Calculated properties

Measurements on Nb2AlC (P63/mmc) find a longitudinal speed of sound of 7165 m/s, or 7.165 km/s (211 MAX phase), a transverse speed of sound of 4.31 km/s (by ultrasonic pulse echo, on a polycrystal) and a Debye temperature of 540 K (211 MAX phase, calorimetric). Within BEEF-vdW, Nb2AlC MAX phase [P63/mmc] is found to have a sound velocity, longitudinal of 7.21 km/s, a transverse elastic wave velocity of 4.27 km/s and a θ$_{Debye}$ of 573 K. non-crystalline Si-B-O-N (cation ratio Si:B = 66:34, N/(N+O) = 0.59) was studied in r²SCAN+rVV10 (remark: a learned potential made the glass), where its longitudinal elastic wave speed equals 8.35 km/s and its transverse acoustic velocity equals 4.87 km/s. In experiments on CdSnP2 (I-42d), the Debye temperature is 264 K (chalcopyrite). Within rVV10, CdSnP$_{2}$ chalcopyrite is found to have a sound velocity, longitudinal of 4.50 km/s, a transverse elastic wave velocity of 2.43 km/s and a θ$_{Debye}$ of 268 K. When TlInTe2 (I4/mcm) is measured, the Debye temperature is 148 K (TlSe type). tetragonal TlInTe$_{2}$ [No. 140] was studied in MS2, where its sound velocity, longitudinal equals 2.44 km/s, its transverse elastic wave velocity equals 1.43 km/s and its θ$_{Debye}$ equals 148 K.